{"compound": "calcium chloride (CaCl2)", "space_group": "No. 225", "method": "DFT (LDA)", "B_0 [GPa]": 50}
{"compound": "ordered Ga0.5In0.5Sb", "space_group": "No. 21", "method": "SevenNet-l3i5 (machine-learned potential)", "B_0 [GPa]": 47}
{"compound": "Heusler HfPd2Al", "space_group": "Fm-3m", "method": "DFT-PBEsol", "B_0 [GPa]": 174}
{"compound": "B1 lithium fluoride", "system": "under an applied pressure of 20 GPa", "method": "DFT-PBEsol", "B_0 [GPa]": 153, "expt.": "LiF (NaCl structure, Fm-3m) at ambient pressure: bulk modulus 66.51 GPa (ultrasonic)"}
{"compound": "hexagonal molybdenum phosphide", "system": "under an applied pressure of 4 GPa", "method": "PET-OMAD-S (machine-learned potential)", "B_0 [GPa]": 237, "expt.": "MoP (WC-type hexagonal, P-6m2): bulk modulus 213 GPa (powder, 300 K, high-pressure synchrotron XRD)"}
{"compound": "zinc-blende boron arsenide", "method": "PET-OMat-S (machine-learned potential)", "B_0 [GPa]": 128, "expt.": "bulk modulus 142 GPa (cubic, single crystal)"}
{"compound": "MgNiPt2O6", "space_group": "No. 65", "method": "r²SCAN+U", "B_0 [GPa]": 218}
{"compound": "HfSiC2", "space_group": "No. 115", "system": "biaxial ε_∥ = +2%, (001) plane", "method": "DFT-PBEsol", "B_0 [GPa]": 161}
{"compound": "InBN2", "space_group": "No. 115", "method": "DFT-PBEsol", "B_0 [GPa]": 220}
{"compound": "LaRuIn5", "space_group": "No. 123", "method": "DFT-r2SCAN", "B_0 [GPa]": 74}
{"compound": "rock-salt titanium nitride", "space_group": "No. 225", "method": "GFN1-xTB (tight binding)", "B_0 [GPa]": 236, "expt.": "bulk modulus 325 GPa (cubic)"}
{"compound": "Cs2PtHg", "space_group": "No. 164", "method": "r²SCAN+rVV10", "B_0 [GPa]": 22}
{"compound": "GdAuSi", "space_group": "No. 187", "method": "DFT-r2SCAN", "B_0 [GPa]": 104}
{"compound": "TiAl2Si", "space_group": "I-4m2", "method": "DFT-r2SCAN", "B_0 [GPa]": 127}
{"compound": "HfZrCN", "space_group": "No. 187", "system": "2/2 superlattice", "method": "PET-MAD-S 1.6 (machine-learned potential)", "B_0 [GPa]": 213}
{"compound": "body-centered cubic niobium", "system": "under an applied pressure of 6 GPa", "method": "DFT-PBE", "B_0 [GPa]": 190, "expt.": "Nb (bcc, Im-3m) at ambient pressure: bulk modulus 170 GPa"}